Computed values

[rVV10] WCu7 in Fm-3m, #225: ΔHf = 0.3 eV/atom
[r²SCAN] γ′-Ni3Ga, (110) surface, terminated by half a layer of NiGa over 2 Ni: surface relaxation Δz of the outer Ga atoms (relative to the slab center, outward positive) = -0.06 Å, surface relaxation Δz of the outer Ni atoms (relative to the slab center, outward positive) = -0.16 Å
[HSE06 + spin-orbit coupling] PbSnS3 in Pnma, #62: thermopower S (undoped, T = 900 K) = -128 μV K⁻¹
[r2SCAN+rVV10 with HSE06 band edges] Na2AuSb in Cmcm, #63, magnesium on the sodium site, under the most favorable growth conditions for the defect (remark: further charges may be stable): formation energy ΔEf with the Fermi level at the center of the bandgap = 0.51 eV
[r2SCAN + spin-orbit coupling] BaBi2O5 in Cmcm, #63 (remark: The undoped crystal's own electrons and holes change the coefficient by 10 μV/K or more up to 10²⁰ per cm³ at 300 K, up to 10²¹ at 600 K and up to 10²¹ at 900 K, and the second set's often at heavier doping and lower temperature too. Those values, of which some even have their sign reversed, hang on the overlap, and on giving electrons and holes the same relaxation time. r2SCAN can close a real gap. HSE06 gives these bands no gap): intrinsic electrical conductivity divided by the relaxation time at 300 K = 6.5 ×10¹⁸ per Ω m s, intrinsic electrical conductivity divided by the relaxation time at 600 K = 12 ×10¹⁸ per Ω m s, intrinsic electrical conductivity divided by the relaxation time at 900 K = 18 ×10¹⁸ per Ω m s
[r²SCAN] Bi2(SeO4)(TeO3)2 in C2/c, #15: volume = 16 Å3/atom; vs experiment: volume = 14.83 Å³/atom (173 K, diffraction)
[r2SCAN+rVV10] Cs2TlSb2Cl9 in P-3m1, #164: nearest-neighbour bond length d(Sb–Cl) = 2.51 Å, nearest-neighbour bond length d(Cs–Cl) = 3.69 Å, nearest-neighbour bond length d(Tl–Cl) = 3.69 Å
[r2SCAN+D3(BJ)] NaTaOCl4 in C2, #5: average electron effective mass = 1.23 mₑ
[r2SCAN+rVV10] C6H6Cl3N3O2 in P2_1/c, #14: nearest-neighbour bond length d(H–N) = 1.01 Å, nearest-neighbour bond length d(C–H) = 1.08 Å, nearest-neighbour bond length d(C–O) = 1.24 Å, nearest-neighbour bond length d(C–N) = 1.32 Å, C–C nearest-neighbor distance = 1.37 Å, nearest-neighbour bond length d(C–Cl) = 1.77 Å
[HSEsol] Mg7Si4O14(OH)2 in C2, #5: ΔHf = -2.8 eV/atom
[r²SCAN] LaNaS2 in R3m: volume = 26 Å3/atom
[r²SCAN] Ni5AuTe8 in F-43m, #216: volume = 23 Å3/atom
[r²SCAN] Nb4BC2 in Cmcm, #63: 4d-projected local density of states at the Fermi level per eV per niobium atom = 0.52, 2p-projected local density of states at the Fermi level per eV per boron atom = 0.078, 2p-projected local density of states at the Fermi level per eV per carbon atom = 0.078
[r2SCAN+rVV10] Rb2N2Se in C2/c, #15: hole effective mass along a direction 5° from [101] = 2.3 mₑ, hole effective mass along b = 2.5 mₑ, hole effective mass along a direction 5° from [10−1] = 2.5 mₑ
[r²SCAN] ScNb6Sn6 in P6/mmm: avg. Bader vol. (Sc) = 13.3 Å^3, avg. Bader vol. (Nb) = 17.3 Å^3, avg. Bader vol. (Sn) = 26.4 Å^3
[r2SCAN + spin-orbit coupling] Be2SnSiP4 in I-4, #82, p-type carriers: peak thermoelectric power factor per relaxation time at 300 K for a thermopower magnitude of 100 μV/K or more = 8.7 ×10¹⁰ W/(m K² s), peak thermoelectric power factor per relaxation time at 600 K for a thermopower magnitude of 100 μV/K or more = 37 ×10¹⁰ W/(m K² s)
[r2SCAN shifted to the HSE06 gap] NaAlB14 in Imma, #74: refractive index along the a axis at 589 nm = 2.97, refractive index n along [010] at λ = 589 nm = 2.98, refractive index at 589 nm for light polarized along c = 2.92
[r2SCAN+rVV10 and r2SCAN] Cu2CrS4 in I-42m: single-crystal elastic constant C11 = 122 GPa, single-crystal elastic constant C12 = 20.0 GPa, single-crystal elastic constant C13 = 13.9 GPa, single-crystal elastic constant C33 = 32.8 GPa, single-crystal elastic constant C44 = 13.0 GPa, single-crystal elastic constant C66 = 24.1 GPa
[r2SCAN and HSE06] In6ReO12 in R-3, #148: low-frequency dielectric constant = 27
[r2SCAN with HSE06 band edges] BaZn(BO3)F in P-6, #174, potassium on the barium site (remark: further charges may be stable): 0–0 transition energy for electron capture starting from charge state 0 = 4.28 eV, relaxation energy for electron capture in charge state 0 = 1.14 eV, average phonon energy for electron capture in charge state 0 = 75 meV, lower bound on the electron–phonon coupling strength (Huang–Rhys S) for electron capture at defect charge 0 = 15.1, classical barrier height Eb for radiationless electron capture at defect charge 0 = 2.16 eV, free-to-bound emission peak (radiative electron capture, initial q = 0) = 3.14 eV
[r²SCAN] Pd2AuAl3 in P4/mmm: volume = 15 Å3/atom
[r2SCAN+rVV10 shifted to the HSE06 gap] SnO2Se2Cl8 in C2/c, #15: E_onset (direct absorption, α = 1/μm) = 4.25 eV, calculated optical absorption onset relative to Eg = 0.22 eV, E_onset (direct absorption, α = 10/μm) = 4.50 eV, direct contribution to the absorption coefficient at 589 nm = 0.00 per μm, limiting efficiency of a 0.5-micrometre-thick solar cell based on the direct absorption spectrum = 0.0 %
[r²SCAN] Sc17B36Sb in R-3m, #166, (10-14) surface: vacuum work function = 4.0 eV
[r2SCAN+rVV10] Nb6C5(110)/Sr2ZnN2(001) (remark: this method failed a lab check: work of separation): W_sep = 1.90 J m⁻²